BaNi₂SbSn in P4/nmm, (100) slab, 4.5-Å-thick slab; PBEsol+DMFT; electronic heat capacity coefficient γ: 17.430 mJ/(mol K²)
CuNi₂Sn in P4/mmm; PBEsol+DMFT; electronic heat capacity coefficient γ: 7.056 mJ/(mol K²)
CdTi₂ in I4/mmm; PBEsol+DMFT; electronic heat capacity coefficient γ: 6.693 mJ/(mol K²)
Mn₃Ta₂Ti in P4/mmm; PBEsol+DMFT; electronic heat capacity coefficient γ: 18.600 mJ/(mol K²)
NiO₃Sr in R3̄m; PBEsol+DMFT; electronic heat capacity coefficient γ: 2.165 mJ/(mol K²)
Bi₂O₈RuTi in Amm2; PBEsol+DMFT; electronic heat capacity coefficient γ: 12.64 mJ/(mol K²)
Cu3NiTe4 in P-43m, on the lattice of Cu3ZnTe4; PBEsol+DMFT; electronic heat capacity coefficient γ: 12.200 mJ/(mol K²)
Al₃FeGa₃Zn₂ in P6̄2m; PBEsol+DMFT; electronic heat capacity coefficient γ: 8.766 mJ/(mol K²)
FeS in P4/nmm, ε = +2% along [100], all other strain components zero; PBEsol+DMFT; electronic heat capacity coefficient γ: 3.890 mJ/(mol K²) [experiment: FeS (P4/nmm): Sommerfeld coefficient = 3.8 mJ/(mol K²) (from 0.4 to 15 K, from the heat capacity, on crystals)]
CoIr₄Zr₅ in P4/mmm; PBEsol+DMFT; electronic heat capacity coefficient γ: 26.90 mJ/(mol K²)
CoGe₂Hf in P4/nmm; PBEsol+DMFT; electronic heat capacity coefficient γ: 6.144 mJ/(mol K²)
IrCoCu2Al6 in P3m1, +6.75% shear strain between [0001] and [1-100]; PBEsol+DMFT; electronic heat capacity coefficient γ: 5.90 mJ/(mol K²)
AgCo₂Ru in P3m1, at 9 GPa; PBEsol+DMFT; electronic heat capacity coefficient γ: 57.40 mJ/(mol K²)
Hf₄IrMn₃ in Pmmm; PBEsol+DMFT; electronic heat capacity coefficient γ: 24.344 mJ/(mol K²)
CsCl-type CoSi in Pm-3m; PBEsol+DMFT; electronic heat capacity coefficient γ: 6.496 mJ/(mol K²) [experiment: CoSi (P213): Sommerfeld coefficient = 1.3 mJ/(mol K²)]
CuIrPdTi in F4̄3m, (110) slab, 4.3-Å-thick slab; PBEsol+DMFT; electronic heat capacity coefficient γ: 5.756 mJ/(mol K²)
Sc2FeIn in P4/mmm; PBEsol+DMFT; electronic heat capacity coefficient γ: 4.608 mJ/(mol K²)
Mn₃N in P6̄m2; PBEsol+DMFT; electronic heat capacity coefficient γ: 9.244 mJ/(mol K²)
Al₃Co₂Pt in P3m1; PBEsol+DMFT; electronic heat capacity coefficient γ: 67.50 mJ/(mol K²)
CdPt₂Rh in C2/m; PBEsol+DMFT; electronic heat capacity coefficient γ: 8.944 mJ/(mol K²)
TiCoNiCu in P4mm; PBEsol+DMFT; electronic heat capacity coefficient γ: 7.416 mJ/(mol K²)
cubic PdSe₂; PBEsol+DMFT; electronic heat capacity coefficient γ: 5.562 mJ/(mol K²)
CsMoTeO6 in P312; PBEsol+DMFT; electronic heat capacity coefficient γ: 7.650 mJ/(mol K²)
CoCu₃Ni₃ in R3m; PBEsol+DMFT; electronic heat capacity coefficient γ: 81.55 mJ/(mol K²)